Experimentally, FePt3 (Pm-3m) has a formation enthalpy of -82.78 kJ/mol (high-temperature direct synthesis calorimetry). Within DFT-r2SCAN, FePt3 in P4/mmm is found to have a formation energy from the elements of -0.3 eV/atom.